DFT results

Formula, Space group, Theory, Remark, net magnetic moment μ [μB/atom], measured
MgRuAs, P4/nmm, DFT-r2SCAN, -, 0.00, -
Na3Sc7S12, C2/m, DFT-r2SCAN, -, 0.00, -
ThCo3Zn2, "P6/mmm, #191", DFT-r2SCAN, -, 0.00, -
AgBSe2, "I-42d, #122", r²SCAN+rVV10, -, 0.00, -
Rb2Ir2F13, "P-1, #2", DFT-r2SCAN, -, 0.29, -
L10 FeNi, "P4/mmm, #123", DFT-r2SCAN, -, 1.76, "Fe0.5Ni0.5 (alloy, Fm-3m): saturation moment per atom = 1.69 μB (experimental value quoted from Swartzendruber et al.)"
GdLu2Cd3, "Cmmm, #65", DFT-r2SCAN, -, 1.32, -
Pd2Te, "P4/nmm, #129", DFT-r2SCAN, -, 0.00, -
RbAlF4, Cmcm, r²SCAN+rVV10, -, 0.00, -
Al3BO6, "Pmn21, #31", r²SCAN+U, -, 0.00, -
ThPo2, "Pnma, #62", DFT-r2SCAN, -, 0.00, -
Li15Ca5YF28, P4mm, DFT-r2SCAN, -, 0.00, -
RbK2CuS2, "C2/c, #15", r²SCAN+rVV10, -, 0.00, -
HfRe, "Pm-3m, #221", DFT-PBE, -, 0.00, -
LiCuBeS2, "P3m1, #156", r²SCANh, -, 0.00, -
In3CrO6, R3, r²SCAN+U, -, 0.30, -
Ta3O7F, "P2/c, #13", r²SCAN+rVV10, -, 0.00, -
PdGa2Al3, "I4cm, #108", DFT-r2SCAN, -, 0.00, -
RbLaTe4, P4/nbm, DFT-r2SCAN, -, 0.00, -
NaAgAl2S4, "I-4, #82", HSEsol, -, 0.00, -
ErReSi, "Cmcm, #63", DFT-r2SCAN, 4f moments left out, 0.00, -
AgInS2 (silver indium sulfide), "R-3m, #166", DFT-HSE06, -, 0.00, -
Mg3B10, "C2/m, #12", DFT-r2SCAN, -, 0.00, -
MgVS2, R-3m, DFT-HSE06, -, 0.00, -